Measured properties

[experimental] CsPb2Cl5 (I4/mcm, tetragonal layered, 300 K): bulk modulus = 13 GPa
[experimental] Fe3Al (Fm-3m): bulk modulus = 147 GPa